DFT results

## La2GeI2 in R-3m
vdW-DF3-opt2 results
calculated excess of a free layer's least direct gap over its band gap: 0.00 eV
depth of a free layer's highest filled level below the vacuum's: 5.02 eV
step in the vacuum level across a free layer: 0.00 eV
calculated excess of a free layer's band gap over the crystal's: 0.03 eV
net moment of a free layer: 0 μB per nm²

## Ba2CaLaSb2 in Immm
r²SCAN+rVV10 results
net magnetic moment: 0.00 μB/atom

## L12 Fe3Ge
PBE results
net magnetic moment: 1.60 μB/atom
observed: saturation moment per atom = 1.65 μB (cubic L1_2 (ε1), 0 K)

## Na in Im-3m
PBE results
elastic constant C44: 6.05 GPa
Poisson's ratio (Hill average): 0.344
observed: C44 = 4.31 GPa (single crystal, 300 K), Poisson's ratio = 0.315 (bcc, 90 K)

## Pb2ZrTiO6 (PZT 50/50) in R3m
r2SCAN results
electronic permittivity by r2SCAN: 6.10
observed: PbZr0.5Ti0.5O3 (perovskite, P4mm): electronic permittivity = 5.64 (film, spectroscopic ellipsometry)

## Ag3InSe2I2 in P-4m2
r²SCAN+rVV10 results
net magnetic moment: 0.00 μB/atom

## CdAs2O6 in P-31m, +2.25% uniaxial strain along [0001]
PBEsol results
lowest optical phonon at the zone centre (negative if imaginary): 122.4 cm⁻¹
mean lattice thermal conductivity at 300 K: 9.002 W/(m K)
lattice thermal conductivity across the c axis at 300 K: 11.31 W/(m K)
mean lattice thermal conductivity at 300 K with a single isotope of each element: 9.114 W/(m K)

## PbBr2 (lead bromide) in Fm-3m
r2SCAN results
electronic permittivity by r2SCAN: 5.13

## Ca3NSb in Pm-3m, -1% biaxial strain in the (111) plane
PBE results
calculated smallest direct gap: 0.323 eV

## FeTi2VO7 in P-1
r²SCAN+U results
energy above competing phases: 25 meV/atom

## LaSF (lanthanum fluorosulfide) in P4/nmm
LDA results
calculated smallest direct gap: 1.250 eV
observed: optical gap = 2.8 eV (at an unstated temperature)

## ScTiO3 in Pnma
r2SCAN results
density: 4.48 g/cm³
energy above competing phases: 72 meV/atom
cohesive energy: 6.89 eV/atom

## wurtzite beryllium oxide, at 20 GPa
WC results
calculated smallest direct gap: 8.330 eV
observed: BeO (P63mc) at ambient pressure: band gap = 10.6 eV

## Sr3BAsO3 in P63/mmc
a learned potential, quasi-harmonic to first order, on a structure that the potential relaxed and DFT didn't results
mean linear thermal expansion at 300 K by a learned potential: 11.7 10⁻⁶/K
mean linear thermal expansion from 300 to 1000 K by a learned potential: 12.5 10⁻⁶/K
mean Grüneisen parameter at 300 K by a learned potential: 1.24
thermal pressure coefficient at 300 K by a learned potential: 2.08 MPa/K
thermal expansion along a at 300 K by a learned potential: 9.7 10⁻⁶/K
thermal expansion along b at 300 K by a learned potential: 9.7 10⁻⁶/K

## Li6CoCl8 in Fm-3m
r2SCAN results
largest atomic moment: 2.61 μB
magnetisation: 0.00 T
lead of parallel spins over the best other order: -2 meV per magnetic atom

## Sb2S3 (antimony trisulfide) in Pnma
PBE+D3(BJ) results
formation energy: -0.38 eV/atom
observed: formation enthalpy = -129.7 kJ/mol (powder, 298 K, direct synthesis calorimetry)